{"compound": "Hf3C2O", "space_group": "C2/m", "method": "DFT (r2SCAN)", "bulk modulus B [GPa]": 231}
{"compound": "CaCdPH", "space_group": "R-3m", "system": "on the lattice of CaZnPH", "method": "DFT (PBEsol)", "bulk modulus B [GPa]": 90}
{"compound": "Ti4CdC3", "space_group": "P6_3/mmc", "method": "DFT (r2SCAN)", "bulk modulus B [GPa]": 164}
{"compound": "Ti2CrIr2PdAl2", "space_group": "P-4m2", "method": "DFT (r2SCAN)", "bulk modulus B [GPa]": 197}
{"compound": "C7H13NO2S2", "space_group": "P21", "method": "r²SCAN+rVV10", "bulk modulus B [GPa]": 14}
{"compound": "Ti3Au2Ga", "space_group": "P4/mmm", "method": "DFT (PBEsol)", "bulk modulus B [GPa]": 149}
{"compound": "B15C24N13", "space_group": "P-6", "method": "DFT (r2SCAN)", "bulk modulus B [GPa]": 133}
{"compound": "PaBN", "space_group": "Cmcm", "method": "DFT (r2SCAN)", "bulk modulus B [GPa]": 238}
{"compound": "strontium metasilicate (SrSiO3)", "space_group": "P2_12_12_1", "method": "r²SCAN+rVV10", "bulk modulus B [GPa]": 69, "experiment": "SrSiO3 (Pm-3m): bulk modulus = 211 GPa (diamond-anvil cell P-V data)"}
{"compound": "MgZr2Rh2", "space_group": "P4/mbm", "method": "DFT (r2SCAN)", "bulk modulus B [GPa]": 136}
{"compound": "Ba4Ga2O7", "space_group": "P2_1/c", "method": "r²SCAN+rVV10", "bulk modulus B [GPa]": 70}
{"compound": "Tm4RhIn", "space_group": "F-43m", "method": "DFT (r2SCAN)", "bulk modulus B [GPa]": 71}
{"compound": "caesium lanthanum sulfate (CsLa(SO4)2)", "space_group": "P2_1/c", "method": "DFT (r2SCAN)", "bulk modulus B [GPa]": 31}
{"compound": "Cu2ZrGa", "space_group": "Fm-3m", "method": "DFT (r2SCAN)", "bulk modulus B [GPa]": 142}
{"compound": "HfNb3C3", "space_group": "Pm-3m", "method": "DFT (r2SCAN)", "bulk modulus B [GPa]": 260}
{"compound": "WO3", "space_group": "P2/c", "method": "r²SCAN+U", "bulk modulus B [GPa]": 134, "experiment": "WO3 (P21/c): bulk modulus = 27 GPa"}